Calculated properties

When BaSrInGa (#38) is calculated with r²SCAN, the occupation n_4s per Ga atom is 1.5, the centre of gravity of the occupied Ga 4s states with respect to the Fermi energy is -5.64 eV, the occupation n_4p per Ga atom is 2.8 and the centre of gravity of the occupied Ga 4p states with respect to the Fermi energy is -1.25 eV. We ran r²SCAN on PdTi4S8 (F-43m) and found that its reflectivity at 450 nm is 29 %, its reflectivity at 550 nm is 38 %, its reflectivity at 633 nm is 36 % and its reflectivity at 650 nm is 38 %. We ran HSE06+SOC on holes in CaAgInF6 (#102) and found that its S (600 K, doping 1e+18 cm⁻³) is 822 uV/K, its S (600 K, doping 1e+19 cm⁻³) is 624 uV/K, its S (600 K, doping 1e+20 cm⁻³) is 425 uV/K and its S (600 K, doping 1e+21 cm⁻³) is 221 uV/K. We ran LDA on YCuO2 (C2/m) and found that its average volume per atom is 15 Å^3/atom. We ran r²SCAN on ZrFe4Rh (F-43m) and found that its color coordinate L* is 82, its CIELAB red-green coordinate a* is 1, its b* coordinate in CIELAB colour space is 7 and its CIELAB chroma C* is 7. When PrCoGe (#129) is calculated with r²SCAN, the density is 7.34 g/cm3, the ΔE vs. competing phases is 37 meV/atom and the density of states at the Fermi energy is 0.39 per eV per atom. When Ba2InTiSe5 (#36) is calculated with r²SCAN+rVV10, the distance to the convex hull is 31 meV/atom, the cohesive energy per atom is 4.48 eV per atom and the density is 5.45 g/cm3. When Va_Zn× in chalcopyrite ZnSnAs2 (#122) (Zn-rich conditions) is calculated with r²SCAN, the energy of formation is 2.3 eV. When the (100) face of BaCuTeF (#129) (BaCuTeF termination above BaCuTeF, from the bulk band edges) is calculated with r²SCAN, the surface ionization energy is 3.3 eV. We ran r²SCAN on ZrCoZnIn (#216) and found that its average volume per atom is 16 Å^3/atom. When La2Co2SnC (#71) is calculated with r²SCAN, the C44 is 13.6 GPa, the C55 is 29.5 GPa and the C66 is 32.0 GPa. When Ge_P in AgIn3P2Te2 (#115) (1/8 substitution) is calculated with r²SCAN, the a-axis lattice constant is 4.321 Å, the unit-cell edge length c is 12.76 Å, the mean distance between the dopant and its 4 nearest neighbours is 2.596 Å and the volume change per atom is 0.484 %. When a neutral Ag vacancy in AgCu2PS4 (Pmn21) (Ag-rich) is calculated with r²SCAN, the formation energy before relaxation is 0.45 eV. When AgZn2 (Cmcm) is calculated with r²SCAN, the avg. Bader vol. (Ag) is 17.8 Å3 and the avg. Bader vol. (Zn) is 13.7 Å3. We ran r²SCAN+U on Ba3MnSb2O9 (#15) and found that its maximum local moment m_max is 4.21 μ_B, its μ_0M_s is 0.00 T and its energy change from FM to the most stable non-FM ordering is -13 meV per magnetic atom. Experiment gives it an ordered moment of 4.08 μB (for Mn, 2.3 K, powder neutron diffraction). We ran r²SCAN on Ba2Pd6SiP (R-3m) and found that its 400–700 nm absorption cross section per volume of a sphere in water in the small-particle limit is 18 μm²/μm³ and its 700–1350 nm absorption cross section per volume of a sphere in water in the small-particle limit is 7.5 μm²/μm³.